Q: What does DFT-HSE06 give for Cs2MgBr4 (P21/m)?
A: The calculated band gap is 5.41 eV.

Task: estimate the DFT-r2SCAN result for K2LiInAs2 (Cmce).
Answer: calculated band gap 1.14 eV

Q: What does DFT-HSE06 give for Cs2CuHCl6 (I4/mmm)?
A: The calculated band gap is 1.91 eV.

Task: estimate the DFT-PBEsol result for SnSiSe4 (C2) ((010) in-plane biaxial strain of -4.5%, no out-of-plane cell relaxation).
Answer: calculated band gap 0.83 eV

Task: estimate the DD-r2SCANH with spin-orbit coupling result for BiB3S6 (R3).
Answer: calculated band gap 2.95 eV

Task: estimate the DFT-r2SCAN result for BaIn2Se4 (P4/nbm).
Answer: calculated band gap 2.03 eV
In experiments on BaIn2Se4 (Fddd), the band gap is 2.62 eV (single crystal, 11 K, optical energy gap).

Task: estimate the DFT-HSE06 result for SrB2O3F2 (Pmn21).
Answer: calculated band gap 7.08 eV

Q: What does DFT-PBEsol give for LiTiO2 (P-3m1)?
A: The calculated band gap is 0.00 eV.